Simulation summary

Compound  Space group  Case  Functional  Result  lab value
CHgTi<sub>3</sub>  No. 221  -  DFT (PBEsol)  mass per unit volume 8.10 g/cm^3; DOS at the Fermi level 0.79 per eV per atom  -
AlMn<sub>4</sub>Y<sub>3</sub>Zn  No. 12  -  r2SCAN+rVV10  mass per unit volume 5.43 g/cm^3; cohesive energy per atom 3.81 eV/atom; DOS at the Fermi level 0.78 per eV per atom  -
Cl<sub>2</sub>Co<sub>2</sub>O  No. 164  -  r2SCAN+rVV10  mass per unit volume 4.45 g/cm^3; formation energy ΔE<sub>cp</sub> relative to the most competing phases 161 meV atom⁻¹; cohesive energy per atom 4.07 eV/atom  -
LaNaO<sub>4</sub>Ti  No. 129  -  r2SCAN meta-GGA  mass per unit volume 4.91 g/cm^3; formation energy ΔE<sub>cp</sub> relative to the most competing phases -1 meV atom⁻¹; cohesive energy per atom 6.25 eV/atom  -
Ca<sub>2</sub>CrFeO<sub>4</sub>  No. 139  -  r2SCAN meta-GGA  mass per unit volume 4.31 g/cm^3; cohesive energy per atom 5.39 eV/atom  -
thortveitite-type As<sub>2</sub>Cu<sub>2</sub>O<sub>7</sub>  -  -  r2SCAN meta-GGA  mass per unit volume 4.27 g/cm^3; formation energy ΔE<sub>cp</sub> relative to the most competing phases 42 meV atom⁻¹; cohesive energy per atom 4.11 eV/atom  As2Cu2O7 (monoclinic): density 4.67 g/cm³
BS<sub>2</sub>Ta<sub>2</sub>  No. 164  -  DFT (PBE)  mass per unit volume 7.88 g/cm^3; formation energy ΔE<sub>cp</sub> relative to the most competing phases 37 meV atom⁻¹; cohesive energy per atom 6.68 eV/atom; DOS at the Fermi level 0.30 per eV per atom  -
KCu5S3  Cmcm  -  r2SCAN meta-GGA  mass per unit volume 4.64 g/cm^3; formation energy ΔE<sub>cp</sub> relative to the most competing phases 39 meV atom⁻¹; cohesive energy per atom 3.68 eV/atom  -
AgRh<sub>3</sub>Zn<sub>4</sub>  No. 229  -  r2SCAN meta-GGA  mass per unit volume 10.30 g/cm^3; formation energy ΔE<sub>cp</sub> relative to the most competing phases -4 meV atom⁻¹; cohesive energy per atom 3.53 eV/atom; DOS at the Fermi level 0.20 per eV per atom  -
K<sub>2</sub>SnTe<sub>5</sub>  No. 140  -  r2SCAN meta-GGA  mass per unit volume 4.15 g/cm^3; formation energy ΔE<sub>cp</sub> relative to the most competing phases 102 meV atom⁻¹; cohesive energy per atom 2.58 eV/atom  K2SnTe5 (tetragonal, I4/mcm): density 5.02 g/cm³ (X-ray density)
Dy<sub>5</sub>S<sub>7</sub>  No. 12  -  r2SCAN meta-GGA  mass per unit volume 6.31 g/cm^3; formation energy ΔE<sub>cp</sub> relative to the most competing phases 0 meV atom⁻¹; DOS at the Fermi level 0.11 per eV per atom  density 6.35 g/cm³
PbGeS3  P21/c  -  r2SCAN+rVV10  mass per unit volume 5.02 g/cm^3; formation energy ΔE<sub>cp</sub> relative to the most competing phases -14 meV atom⁻¹; cohesive energy per atom 3.82 eV/atom  density 5.05 g/cm³ (monoclinic)
O<sub>4</sub>ScV  No. 215  -  r2SCAN meta-GGA  mass per unit volume 3.40 g/cm^3; formation energy ΔE<sub>cp</sub> relative to the most competing phases 178 meV atom⁻¹; cohesive energy per atom 6.30 eV/atom  O4ScV (I41/amd): density 3600 kg/m³
NZr<sub>6</sub>  No. 148  -  r2SCAN meta-GGA  mass per unit volume 6.46 g/cm^3; formation energy ΔE<sub>cp</sub> relative to the most competing phases 3 meV atom⁻¹; cohesive energy per atom 6.15 eV/atom; DOS at the Fermi level 0.74 per eV per atom  -
chair graphane (CH)  -  -  r2SCAN meta-GGA  mass per unit volume 1.59 g/cm^3; formation energy ΔE<sub>cp</sub> relative to the most competing phases 49 meV atom⁻¹; cohesive energy per atom 5.09 eV/atom  -
AgLiSe  No. 12  -  r2SCAN meta-GGA  mass per unit volume 5.43 g/cm^3; cohesive energy per atom 3.09 eV/atom  -
B<sub>2</sub>Co<sub>2</sub>NiY  No. 65  no spin  r2SCAN meta-GGA  mass per unit volume 7.38 g/cm^3; cohesive energy per atom 5.54 eV/atom; DOS at the Fermi level 0.323 per eV per atom  -
NaNiO<sub>2</sub>  No. 14  -  r2SCAN+U  mass per unit volume 4.80 g/cm^3; formation energy ΔE<sub>cp</sub> relative to the most competing phases 8 meV atom⁻¹  NaNiO2 (monoclinic low-temperature form, C2/m): density 4.72 g/cm³
Rb2Pb2S3  C2/c  -  r2SCAN+rVV10  mass per unit volume 5.07 g/cm^3; formation energy ΔE<sub>cp</sub> relative to the most competing phases -15 meV atom⁻¹; cohesive energy per atom 3.40 eV/atom  -
ZnCl2  I-42d  -  r2SCAN+rVV10  mass per unit volume 3.14 g/cm^3; formation energy ΔE<sub>cp</sub> relative to the most competing phases -737 meV atom⁻¹; cohesive energy per atom 2.86 eV/atom  density 2.91 g/cm³ (α); ZnCl2 (phase not stated): cohesive energy 2.73 eV per atom (heats of formation)
O<sub>6</sub>TiU<sub>2</sub>  No. 15  -  r2SCAN meta-GGA  mass per unit volume 9.05 g/cm^3; formation energy ΔE<sub>cp</sub> relative to the most competing phases 13 meV atom⁻¹; cohesive energy per atom 7.18 eV/atom  -
trigonal LaCrTeO6  No. 149  -  r2SCAN+U  mass per unit volume 5.70 g/cm^3; formation energy ΔE<sub>cp</sub> relative to the most competing phases -33 meV atom⁻¹  -
MgPb<sub>3</sub>Se<sub>4</sub>  No. 221  -  r2SCAN meta-GGA  mass per unit volume 7.206 g/cm^3; mean nearest-neighbour distance 3.026 Å; a 6.052 Å; avg. distance from Pb to its 6 NNs 3.026 Å; avg. distance from Mg to its 6 NNs 3.026 Å  -
In5LuP6S24  C2, No. 5  no spin  r2SCAN+rVV10  mass per unit volume 3.25 g/cm^3; cohesive energy per atom 3.71 eV/atom  -
F<sub>4</sub>FeK  No. 63  -  r2SCAN+rVV10  mass per unit volume 3.18 g/cm^3; formation energy ΔE<sub>cp</sub> relative to the most competing phases -5 meV atom⁻¹; cohesive energy per atom 4.42 eV/atom  -
B2 CoAl  Pm-3m  -  DFT (PBEsol)  mass per unit volume 6.342 g/cm^3; mean nearest-neighbour distance 2.445 Å; a 2.823 Å; ⟨d⟩ from the Co site to its 8 NNs 2.445 Å  density 6.07 g/cm³ (pycnometric), a = 2.86 Å
La<sub>12</sub>Lu<sub>3</sub>Ni<sub>2</sub>  No. 139  -  r2SCAN meta-GGA  mass per unit volume 6.85 g/cm^3; cohesive energy per atom 4.09 eV/atom; DOS at the Fermi level 0.99 per eV per atom  -
FePS  No. 198  -  DFT (PBE)  mass per unit volume 4.77 g/cm^3; formation energy ΔE<sub>cp</sub> relative to the most competing phases 183 meV atom⁻¹; cohesive energy per atom 4.20 eV/atom; DOS at the Fermi level 0.59 per eV per atom  FePS (arsenopyrite type, P21/c): density 4.84 g/cm³ (298 K, X-ray density)
BaRhSn  P213  -  r2SCAN meta-GGA  mass per unit volume 6.63 g/cm^3; cohesive energy per atom 4.22 eV/atom; DOS at the Fermi level 0.80 per eV per atom  -
CsCuHo<sub>2</sub>Se<sub>4</sub>  No. 63  -  DFT (PBE)  mass per unit volume 6.37 g/cm^3; formation energy ΔE<sub>cp</sub> relative to the most competing phases 18 meV atom⁻¹  -
B<sub>2</sub>BaO<sub>8</sub>Si<sub>2</sub>  No. 147  -  r2SCAN meta-GGA  mass per unit volume 3.61 g/cm^3; cohesive energy per atom 6.56 eV/atom  -
AsAuBa<sub>2</sub>  No. 63  -  r2SCAN meta-GGA  mass per unit volume 6.08 g/cm^3; formation energy ΔE<sub>cp</sub> relative to the most competing phases 120 meV atom⁻¹; cohesive energy per atom 3.63 eV/atom; DOS at the Fermi level 0.44 per eV per atom  -